Calculated properties

ordered Cs$_{0.2}$K$_{0.8}$H in #12, -1.5% (001) biaxial strain by MACE-MPA-0 (machine-learned potential) -> mean atomic volume 23.9 Å^3/atom
rutile ZnF$_{2}$ in #136 by DFT (LDA) -> mean atomic volume 11.2 Å^3/atom; vs lab value: volume 11.56 Å³/atom (diffraction)
VRhO$_{4}$ in #63 by hybrid DFT (HSE06) -> mean atomic volume 12.0 Å^3/atom
InN in F-43m, at 10 GPa by B3LYP -> mean atomic volume 15.0 Å^3/atom; vs lab value: InN (P63mc) at ambient pressure: volume 15.39 Å³/atom (diffraction)
Al$_{2}$CuLiO$_{4}$ in #166, (1,1) superlattice by DFT (PBEsol) -> mean atomic volume 9.9 Å^3/atom
MgTlTeI in #156 by r2SCAN+rVV10 -> mean atomic volume 37.1 Å^3/atom
MoPd4 in I4/m, +2% biaxial strain in the (001) plane by DFT (PBEsol) -> mean atomic volume 14.7 Å^3/atom
PdGeO$_{4}$ in #12 by r2SCAN+rVV10 -> mean atomic volume 11.0 Å^3/atom
CsK2NaGe2Si2 in Pnma by r2SCANh -> mean atomic volume 33.2 Å^3/atom
CuIn3P2S2 in P-4m2 by r2SCAN+SOC -> mean atomic volume 23.4 Å^3/atom
Ga$_{6}$In$_{8}$Mg in #148 by DFT (r2SCAN) -> mean atomic volume 24.1 Å^3/atom
PdKRb$_{2}$Cl$_{2}$F$_{4}$ in #87 by PET-MAD-S 1.6 (machine-learned potential) -> mean atomic volume 22.5 Å^3/atom
Mo$_{5}$Al in #65 by r2SCAN+SOC -> mean atomic volume 15.5 Å^3/atom
CaCu2ZrS4 in I222, at 3 GPa by DFT (r2SCAN) -> mean atomic volume 19.5 Å^3/atom
ordered Ga$_{0.75}$Al$_{0.25}$P$_{0.5}$As$_{0.5}$ in #160 by PET-MAD-S 1.6 (machine-learned potential) -> mean atomic volume 21.5 Å^3/atom
Ag$_{5}$Pd in #65, +2.4% (100) biaxial strain by DFT (PBEsol) -> mean atomic volume 16.4 Å^3/atom
GeSeS in #12 by r2SCAN+rVV10 -> mean atomic volume 27.5 Å^3/atom
Ga$_{3}$PtCd$_{3}$Ge$_{2}$ in #189 by r2SCAN+rVV10 -> mean atomic volume 18.8 Å^3/atom
Ni$_{3}$SrO$_{4}$ in #223 by DFT (r2SCAN) -> mean atomic volume 10.6 Å^3/atom
HfMg$_{2}$GeO$_{6}$ in #146, ε_[0001] = +3.6%, uniaxial by PET-MAD-S 1.6+D3(BJ) (machine-learned potential) -> mean atomic volume 10.7 Å^3/atom
CuMoTiHf in #99 by hybrid DFT (HSE06) -> mean atomic volume 16.5 Å^3/atom
ordered TaW$_{0.5}$Mo$_{0.5}$P$_{2}$ in #25 by DFT (PBEsol) -> mean atomic volume 14.8 Å^3/atom
V$_{3}$Mn$_{2}$O$_{8}$ in #12 by r2SCAN+U -> mean atomic volume 11.0 Å^3/atom
SnIrRhHf in #216 by hybrid DFT (HSE06) -> mean atomic volume 16.9 Å^3/atom
PbTa2O6 in P4/mmm by MACE-MPA-0 (machine-learned potential) -> mean atomic volume 14.3 Å^3/atom
AgYSrCl$_{6}$ in #163 by r2SCAN+rVV10 -> mean atomic volume 28.1 Å^3/atom
FeBaP in #129 by r2SCAN+rVV10 -> mean atomic volume 25.6 Å^3/atom
BiCu$_{4}$In$_{4}$Sb$_{3}$ in #215 by hybrid DFT (HSE06) -> mean atomic volume 22.8 Å^3/atom
TiCs$_{2}$I$_{6}$ in #225 by r2SCAN+D3(BJ)-ATM -> mean atomic volume 42.2 Å^3/atom
MoScN$_{3}$ in #40, +4.5% (100) biaxial strain by optB88-vdW -> mean atomic volume 13.9 Å^3/atom
AuCd-type IrMo by hybrid DFT (HSE06) -> mean atomic volume 14.5 Å^3/atom; vs lab value: volume 14.64 Å³/atom (diffraction)
Al$_{7}$Ir$_{4}$Mg$_{3}$ in #12 by DFT (r2SCAN) -> mean atomic volume 16.5 Å^3/atom